DFT results

crystal	symmetry	case	experiment	functional	remark	result
β-W-type InNb3(111) slab	-	-	-	r²SCAN	-	E_vac − EF 3.91 eV
HfPt2Se6	C2/m	-	-	r2SCAN+rVV10	-	average volume per atom 23.5 Å³ per atom
CoGe2NiSr	I-4m2	-	-	r²SCAN	-	average volume per atom 17.9 Å³ per atom
Ba4O19Sb6	I23	Si_Sb defect	-	r2SCAN with HSE06 band edges	further charges may be stable	(0/-) level relative to the valence band maximum 1.37 eV; (0/-) level's depth below the conduction band minimum 1.40 eV
Y2ScIn	P21/m	-	-	r²SCAN	-	DOS at EF 0.65 per eV per atom
orthorhombic LaInO3	Pnma	Co on In's site	-	r2SCAN with HSE06 band edges	-	zero-phonon line energy E_ZPL for capture of an electron by the defect with charge +1 2.81 eV
PtTa2Ti2	I4/mmm	-	-	r²SCAN	-	avg. Bader vol. (Ti) 10.6 Å^3; avg. Bader vol. (Ta) 19.4 Å^3; avg. Bader vol. (Pt) 23.5 Å^3
CoSbS	Pbca	interstitial H	-	r2SCAN with HSE06 band edges	-	(+/0) level relative to the valence band maximum 0.99 eV; (+/0) level's depth below the conduction band minimum 0.01 eV
BaGe4N7Y	P6_3mc	-	-	r²SCAN	-	conduction-band effective mass 0.27 m_0
C6H14ClEuN10O7	P-1	-	volume 10.43 Å³/atom (291 K, diffraction)	r2SCAN+rVV10	-	average volume per atom 9.8 Å³ per atom
As2Au3K3	R-3m	-	-	r2SCAN+rVV10	-	bulk elastic modulus 29 GPa
Bi2Cs2Zr	Ibam	-	-	r2SCAN+rVV10	-	principal component of the electric field gradient at the cesium site -3.20 ×10²¹ V/m²; EFG asymmetry parameter η at the Cs site 0.74; absolute value of the nuclear quadrupole coupling constant of cesium 0.266 MHz; highest Cs NQR frequency 0.054 MHz; principal component of the electric field gradient at the zirconium site -6.66 ×10²¹ V/m²; EFG asymmetry parameter η at the Zr site 0.10
InNbTi2	Fm-3m	-	-	PET-OMat-S (machine-learned potential)	-	lowest ω_opt(Γ) (< 0 if imaginary) 149.7 1/cm
N4Sc2YZr	R3m	-	-	r²SCAN	-	principal component of the electric field gradient at the yttrium site -3.88 ×10²¹ V/m²; EFG asymmetry parameter η at the Y site 0.00; principal component of the electric field gradient at the zirconium site 0.22 ×10²¹ V/m²; EFG asymmetry parameter η at the Zr site 0.00; absolute value of the nuclear quadrupole coupling constant of zirconium 0.950 MHz; highest Zr NQR frequency 0.285 MHz
Ba2In3Mg	Cm	pressurized to 0.5 GPa	-	HSE06	-	average volume per atom 32.6 Å³ per atom
MoO7P2	P2_1/c	-	-	r2SCAN+U	-	b-axis hole mass mh,b 6.6 m_0; effective mass of holes at 5° to the a-axis 11 m_0; effective hole mass along a direction tilted 5° from the normal to the a–b plane 17 m_0
InLa5Zn4	P4/mmm	-	-	r²SCAN	-	⟨q_Bader⟩(La) 1.12 e; ⟨q_Bader⟩(Zn) -1.12 e; ⟨q_Bader⟩(In) -1.14 e
As2Na3SbSr3	P-62m	-	-	HSE06	-	calculated energy gap 1.45 eV
NbSe6V2	P-31m	-	-	r2SCAN+rVV10	-	maximum local magnetic moment 1.49 μB; magnetization 0.19 T; spin polarization ratio at the Fermi energy (absolute value) 80 %
Ag5Pt	Pmmm	-	-	GAM	-	E_f 0.01 eV per atom
NbSe6TaTe2Zr2	P3m1	-	-	HSE06	-	DOS near EF (about ±0.4 eV) 0.352 states/eV per atom
Au3CaCuSi4Y3(10-11) slab	P6_3/mmc	-	-	PBEsol	-	surface energy γ 1.24 J/m2
C5Mo2Ta4	C2	-	-	PET-MAD-S 1.6 (machine-learned potential)	-	polycrystalline shear wave velocity 2.820 km s⁻¹; elastic Debye temperature θD 411.8 K
La2N6PuU	P2_1/c	-	-	r²SCAN	-	avg. Bader vol. (La) 19.2 Å^3; avg. Bader vol. (U) 15.0 Å^3; avg. Bader vol. (Pu) 14.6 Å^3; avg. Bader vol. (N) 14.0 Å^3